DFT results

Within PBEsol+DMFT, tetragonal dichromium boride (Cr2B) ((001) plane strained biaxially by +1%) is found to have an electronic heat capacity coefficient γ of 9.225 mJ/(mol K²). In the lab, Cr2B (Fddd) shows a Sommerfeld coefficient of 11.1 mJ/(mol K²) (from 2 to 10 K, from the heat capacity, on a polycrystal).

Within r2SCAN meta-GGA, Mn$_{2}$GaGe (I4mm) is found to have an isochoric heat capacity (50 K) of 26.8 J/(mol K), an isochoric heat capacity (100 K) of 63.6 J/(mol K), an isochoric heat capacity (200 K) of 88.0 J/(mol K), an isochoric heat capacity (298 K) of 94.0 J/(mol K), an isochoric heat capacity (600 K) of 98.4 J/(mol K) and an isochoric heat capacity (1000 K) of 99.2 J/(mol K).

YSc$_{5}$Rh$_{4}$ (P4/mmm) was studied in r2SCAN meta-GGA, where its energy above hull equals 43 meV/atom, its cohesive energy equals 5.43 eV/atom, its states at Fermi level equals 0.68 per eV per atom, its unenhanced Sommerfeld coefficient equals 16.1 mJ/(mol K²) and its density equals 6.34 g/cm³.

Within r2SCAN meta-GGA, CaAuZn$_{4}$ (Cmcm) is found to have an energy above hull of 122 meV/atom, a cohesive energy of 2.17 eV/atom, a states at Fermi level of 0.44 per eV per atom, an unenhanced Sommerfeld coefficient of 6.18 mJ/(mol K²), a density of 7.52 g/cm³ and a formation energy with spin-orbit coupling of -0.279 eV/atom.

Rb$_{3}$Ru$_{2}$Cl$_{9}$ (P6$_{3}$/mmc) was studied in r2SCAN+rVV10, where its vibrational entropy (50 K) equals 81 J/(mol K), its vibrational entropy (100 K) equals 202 J/(mol K), its vibrational entropy (200 K) equals 386 J/(mol K), its vibrational entropy (298 K) equals 512 J/(mol K), its vibrational entropy (600 K) equals 748 J/(mol K) and its vibrational entropy (1000 K) equals 924 J/(mol K).

La$_{3}$Ni$_{2}$Sn$_{7}$ (Cmmm) was studied in r2SCAN meta-GGA, where its energy above hull equals 54 meV/atom, its cohesive energy equals 4.27 eV/atom, its states at Fermi level equals 0.36 per eV per atom, its unenhanced Sommerfeld coefficient equals 10.3 mJ/(mol K²), its density equals 7.57 g/cm³ and its formation energy with spin-orbit coupling equals -0.611 eV/atom.

Within DFT (PBEsol), Pb$_{4}$SeS$_{3}$ (Pm$\bar{3}$m) is found to have a mean linear thermal expansion coefficient at 300 K of 23.13 10⁻⁶/K, a mean Grüneisen parameter at 300 K of 2.623, a heat capacity at constant pressure at 300 K of 205.04 J/(mol K) and an entropy at 298.15 K of 375.76 J/(mol K).

Within r2SCAN meta-GGA, NpPuO6Br2 (C2/m) is found to have an energy above hull of 89 meV/atom, a cohesive energy of 4.91 eV/atom, a states at Fermi level of 0.40 per eV per atom, an unenhanced Sommerfeld coefficient of 9.4 mJ/(mol K²), a density of 5.79 g/cm³ and a formation energy with spin-orbit coupling of -2.230 eV/atom.

Within PBEsol+DMFT, Ti$_{8}$AgAuGa$_{6}$ (I4/mmm) is found to have an electronic heat capacity coefficient γ of 40.58 mJ/(mol K²).

FeCoAl$_{2}$ (Fm$\bar{3}$m) (at 5 GPa) was studied in DFT (PBEsol), where its lowest optical phonon at the zone centre (negative if imaginary) equals 254.2 cm⁻¹, its mean linear thermal expansion coefficient at 300 K equals 7.790 10⁻⁶/K, its mean Grüneisen parameter at 300 K equals 1.557, its heat capacity at constant pressure at 300 K equals 87.28 J/(mol K) and its entropy at 298.15 K equals 82.24 J/(mol K).

Within a learned potential, quasi-harmonic to first order, at constant pressure, without any electrons' part, on a structure that the potential relaxed and DFT didn't, CuGa$_{2}$AsS$_{2}$ (I$\bar{4}$m2) is found to have a heat capacity at constant pressure at 300 K by a learned potential of 136.8 J/(mol K).

θ-Ni2Si (P63/mmc) was studied in r2SCAN meta-GGA, where its energy above hull equals 50 meV/atom, its cohesive energy equals 5.14 eV/atom, its states at Fermi level equals 0.56 per eV per atom, its unenhanced Sommerfeld coefficient equals 3.96 mJ/(mol K²) and its density equals 7.56 g/cm³. When it is measured, the density is 7.91 g/cm³ (θ, hexagonal, high-temperature).

Within r2SCAN, harmonic, Ca$_{3}$MoO$_{6}$ (P2$_{1}$/c) is found to have a ratio of the lowest phonon gap's upper edge to its lower (1 if there is no gap) by r2SCAN of 1.06, a zero-point energy by r2SCAN of 62.2 meV per atom and a vibrational entropy at 298 K by r2SCAN of 203 J/(mol K).

Sc$_{3}$ZrMn$_{8}$ (P1) was studied in r2SCAN meta-GGA, where its energy above hull equals 24 meV/atom, its cohesive energy equals 3.76 eV/atom, its states at Fermi level equals 0.81 per eV per atom, its unenhanced Sommerfeld coefficient equals 22.9 mJ/(mol K²) and its density equals 5.52 g/cm³.

Ta$_{3}$Te$_{2}$Se$_{4}$ (P$\bar{6}$m2) was studied in r2SCAN+rVV10, where its energy above hull equals 45 meV/atom, its cohesive energy equals 5.26 eV/atom, its states at Fermi level equals 0.47 per eV per atom, its unenhanced Sommerfeld coefficient equals 10.08 mJ/(mol K²), its density equals 8.33 g/cm³ and its formation energy with spin-orbit coupling equals -0.727 eV/atom.

Within r2SCAN+U, spinel magnesium chromite (MgCr2O4) is found to have a vibrational entropy (50 K) of 2.1 J/(mol K), a vibrational entropy (100 K) of 13.3 J/(mol K), a vibrational entropy (200 K) of 52.5 J/(mol K), a vibrational entropy (298 K) of 95.2 J/(mol K), a vibrational entropy (600 K) of 196.0 J/(mol K) and a vibrational entropy (1000 K) of 280.0 J/(mol K). In experiments on MgCr2O4 (Fd-3m), the standard entropy is 118 J/(mol K) (polycrystal, 298.15 K, low-temperature calorimetry).